First-principles data

Within PBE, PbSn2 [Fm-3m, No. 225] (fixed PtSn2 cell) (remark: doubtful) is found to have a density of states within about 0.2 eV of the Fermi energy of 0.406 states/eV per atom.
NaAlSi [P4/nmm, No. 129] was studied in r²SCAN, where its density of states within about 0.2 eV of the Fermi energy equals 0.095 states/eV per atom.
Hf2CP [R3m, No. 160] was studied in AM05, where its density of states within about 0.2 eV of the Fermi energy equals 0.487 states/eV per atom and its average Fermi velocity equals 3.950 10⁵ m/s.
As measured, PdTe2 (P-3m1) at ambient pressure has a plasma energy of 4.5 eV (in the basal plane, 10 K, infrared reflectivity). As measured, PdTe2 (P-3m1) has a plasma energy of 4.5 eV (roughly, in the basal plane, at a low temperature, from the optical conductivity's spectral weight, on a single crystal). 1T-PdTe2 (at p = 1 GPa) was studied in r²SCAN, where its density of states within about 0.2 eV of the Fermi energy equals 0.461 states/eV per atom, its average Fermi velocity equals 6.655 10⁵ m/s, its directionally averaged bare plasma frequency equals 5.512 eV, its ab-plane unscreened plasma frequency equals 5.682 eV, its intraband plasma frequency ωp (E ∥ c) equals 5.155 eV and its ⟨ρλ⟩ (orientational average) equals 13.70 10⁻¹⁶ Ω m².
A (001) film of CoCu2 (about 11 Å thick, with Ag for the outermost Cu) was studied in BLYP, where its density of states within about 0.2 eV of the Fermi energy equals 0.842 states/eV per atom, its spin polarization near EF equals -62.69 % and its largest single-site spin moment (m_max) equals 1.603 Bohr magnetons.
Within PBEsol, β-NiH is found to have a density of states within about 0.2 eV of the Fermi energy of 0.392 states/eV per atom, an average Fermi velocity of 4.313 10⁵ m/s, a Voigt–Reuss–Hill shear modulus of 76.58 GPa, a Young's modulus (Voigt–Reuss–Hill average) of 206.2 GPa, a C11 of 313.6 GPa and a C12 of 178.4 GPa.
Within PBE, rock-salt NbC [Fm-3m] (+3% biaxial strain in the (001) plane) is found to have a density of states within about 0.2 eV of the Fermi energy of 0.396 states/eV per atom, an average Fermi velocity of 7.643 10⁵ m/s, a directionally averaged bare plasma frequency of 7.174 eV, an ab-plane unscreened plasma frequency of 7.096 eV, an intraband plasma frequency ωp (E ∥ c) of 7.328 eV and a ⟨ρλ⟩ (orientational average) of 7.407 10⁻¹⁶ Ω m².
Pt2Al3 [P-3m1, No. 164] ((0001) biaxial strain, ε = -3%) was studied in PBE, where its density of states within about 0.2 eV of the Fermi energy equals 0.166 states/eV per atom.
TaGeSi [P4/nmm] was studied in PBE, where its density of states within about 0.2 eV of the Fermi energy equals 0.271 states/eV per atom.
AlB2-type YB2 ((0001) biaxial strain, ε = -3.6%) was studied in PBE, where its density of states within about 0.2 eV of the Fermi energy equals 0.371 states/eV per atom, its average Fermi velocity equals 5.861 10⁵ m/s, its directionally averaged bare plasma frequency equals 5.599 eV, its ab-plane unscreened plasma frequency equals 5.939 eV, its intraband plasma frequency ωp (E ∥ c) equals 4.848 eV and its ⟨ρλ⟩ (orientational average) equals 9.982 10⁻¹⁶ Ω m².
RhO2 [P42/mnm, No. 136] (at p = 3 GPa) was studied in PBEsol, where its density of states within about 0.2 eV of the Fermi energy equals 0.590 states/eV per atom, its directionally averaged bare plasma frequency equals 3.793 eV, its ab-plane unscreened plasma frequency equals 3.970 eV, its intraband plasma frequency ωp (E ∥ c) equals 3.412 eV, its ⟨ρλ⟩ (orientational average) equals 10.91 10⁻¹⁶ Ω m² and its product of resistivity and electron mean free path in the ab plane equals 10.48 10⁻¹⁶ Ω m².
Within r²SCAN, Na2AuSn [F-43m] is found to have a density of states within about 0.2 eV of the Fermi energy of 0.348 states/eV per atom and an average Fermi velocity of 7.690 10⁵ m/s.